Simulation summary

Calculations on tetragonal In₂AgNi₂ (No. 127) with r2SCAN yield an average Bader volume per Ni atom of 13.7 Å³, an average Bader volume per Ag atom of 18.6 Å³ and an average Bader volume per In atom of 16.9 Å³.
With a dielectric-dependent hybrid with spin–orbit coupling, we obtain for the Y₀.₅Bi₀.₅Ga₀.₅Lu₀.₅O₃–AgTaO₃ heterointerface, coherently strained to (001)-oriented AgTaO₃ (remark: this method failed a lab check: barrier for electrons) a conduction band offset ΔEc (positive if lower in Y₀.₅Bi₀.₅Ga₀.₅Lu₀.₅O₃) of -1.223 eV.
Calculations on LuTiO3 (Cc) with r2SCAN+U yield a magnetic moment per atom of 0.07 μB per atom.
With r2SCAN+rVV10, we obtain for C10H12F2O2S (P21) a mean Bader charge on carbon atoms of 0.12 e, a mean Bader charge on hydrogen atoms of 0.12 e, a mean Bader charge on oxygen atoms of -1.27 e, a mean Bader charge on sulfur atoms of 1.30 e and a mean Bader charge on fluorine atoms of -0.68 e.
Calculations on SrLa4Mg5 (P4/mmm) with r2SCAN yield an electric field gradient Vzz at Sr of -3.25 ×10²¹ V/m², a Sr quadrupolar asymmetry parameter ηQ of 0.00, an unsigned quadrupole coupling constant (QCC) of Sr of 23.9 MHz and a highest nuclear quadrupole resonance frequency of strontium of 3.99 MHz.
With r2SCAN, we obtain for orthorhombic Ga₅Cu₃La₂ (No. 72) an imaginary dielectric function ε2 (interband only) at 3 eV of 12 and an imaginary dielectric function ε2 (interband only) at 5 eV of 8.0.
With r2SCAN with spin–orbit coupling, we obtain for monoclinic HgAgAsS₃ (No. 9) a relaxation-time-normalized electrical conductivity of the undoped crystal along its most conductive axis at 900 K of 0.0011 ×10¹⁸ per Ω m s, an undoped electrical conductivity normalised by relaxation time τ (second principal axis, 900 K) of 0.00082 ×10¹⁸ per Ω m s and an undoped σ/τ along the least conducting axis at 900 K of 0.00054 ×10¹⁸ per Ω m s.
Calculations on GeAs3 (R-3m) with HSE06 yield a calculated bandgap of 0.00 eV.
With r2SCAN, we obtain for Na2CaP4O12 (P4/nbm) a maximum phonon frequency of 1357 cm⁻¹, a highest zone-center longitudinal optical phonon frequency of 1354 cm⁻¹, a phonon band center of 499 cm⁻¹, a Debye temperature from the mean lattice vibrational frequency of 958 K, a widest gap in the phonon density of states of 76 cm⁻¹ and a ZPE of 92.8 meV per atom.
Calculations on rhombohedral BiY₆O₁₂ (No. 148) with HSE06 yield a calculated bandgap of 0.00 eV.
With r2SCAN with spin–orbit coupling, we obtain for tetragonal NiRb₃O₂ (No. 136) a MAE per unit volume of 0.36 MJ/m³, a magnetocrystalline anisotropy energy of 0.32 meV per magnetic atom and a spin contribution to the magnetization of 0.08 T.
With r2SCAN, we obtain for monoclinic Sc₆C₃As (No. 11) an E_coh of 5.75 eV/atom and a crystal density of 3.97 g cm⁻³.
Calculations on rhombohedral YKS₂ (No. 166) with r2SCAN with spin–orbit coupling yield a spin splitting ΔEVB of 0.00 meV, a valence-band spin-splitting constant of 0.00 eV Å, a conduction-band spin splitting Δc of 0.00 meV and a linear spin-splitting coefficient of the conduction band of 0.00 eV Å.
In experiments on SrIn2O4 (tunnel structure, Pnma), the band gap is 3.6 eV. With HSE06, we obtain for monoclinic strontium indium oxide (No. 5) a calculated bandgap of 2.72 eV.
Calculations on KBe2MoF8 (R-3) with r2SCAN+U yield an electric field gradient Vzz at K of 2.54 ×10²¹ V/m², a K quadrupolar asymmetry parameter ηQ of 0.00, an unsigned quadrupole coupling constant (QCC) of K of 3.71 MHz, a highest nuclear quadrupole resonance frequency of potassium of 1.85 MHz, an electric field gradient Vzz at Be of -0.46 ×10²¹ V/m² and a Be quadrupolar asymmetry parameter ηQ of 0.00.
With r2SCAN with HSE06 band edges, we obtain for antisite magnesium on the antimony sublattice in schafarzikite-type MgSb₂O₄ (remark: further charges may be stable) a number of unpaired electrons per defect of charge 0 of 1 and a number of unpaired electrons per defect of charge -1 of 0.00.
Calculations on tetragonal ZnIr₅Mg₂B₂ (No. 127) with r2SCAN yield an electric field gradient Vzz at Mg of -0.45 ×10²¹ V/m², an unsigned quadrupole coupling constant (QCC) of Mg of 2.19 MHz, a highest nuclear quadrupole resonance frequency of magnesium of 0.651 MHz, an electric field gradient Vzz at Zn of 1.28 ×10²¹ V/m² and a Zn quadrupolar asymmetry parameter ηQ of 0.00.
With r2SCAN, we obtain for rhombohedral Hf₃InF₁₅ (No. 167) a modulus of hydrostatic compression of 104 GPa.
With r2SCAN, we obtain for monoclinic Ag₂Ca₆Sr (No. 12) a shear modulus G of 7.0 GPa, an elastic modulus of 18.9 GPa, a Poisson's ratio of 0.35, a crystal density of 2.74 g cm⁻³, a modulus of hydrostatic compression of 19.6 GPa and an elastic anisotropy (universal index) of 2.9.
Measurements on Th3N4 (R-3m) find a volume of 16.96 Å³/atom (diffraction). With PBEsol, we obtain for rhombohedral trithorium tetranitride (No. 166) an average volume per atom of 16.5 Å³ per atom.
Calculations on hexagonal HfSe (No. 194) with r2SCAN+rVV10 yield a formation enthalpy of -1.07 eV/atom.
With r2SCAN, we obtain for monoclinic CuAg₈ (No. 12) (+1.5% biaxial strain in the (100) plane) a lattice parameter a of 9.679 Å, a unit cell dimension b of 2.906 Å, a unit-cell parameter c of 12.03 Å, a crystal density of 10.08 g cm⁻³, a ⟨dNN⟩ of 2.783 Å and a shortest center-to-vertex distance in the Cu coordination polyhedron of 2.682 Å.
With HSE06, we obtain for monoclinic BiLi₃I₆ (No. 5) a calculated smallest direct gap of 3.44 eV, a calculated E_gap with SO coupling of 2.35 eV and a calculated direct gap Eg,dir with spin-orbit coupling included of 2.46 eV.
With r2SCAN, we obtain for rhombohedral Pd₃Sr₂Ge (No. 166) a plasma frequency of 4.27 eV, an RMS Fermi velocity of 5.91 ×10⁵ m/s, a product of resistivity and mean free path of 17.4 ×10⁻¹⁶ Ω m², a minimum plasma frequency of 3.61 eV, a Drude plasma energy (maximum over directions) of 5.36 eV and a ρ0λ along the best axis of 11.7 ×10⁻¹⁶ Ω m².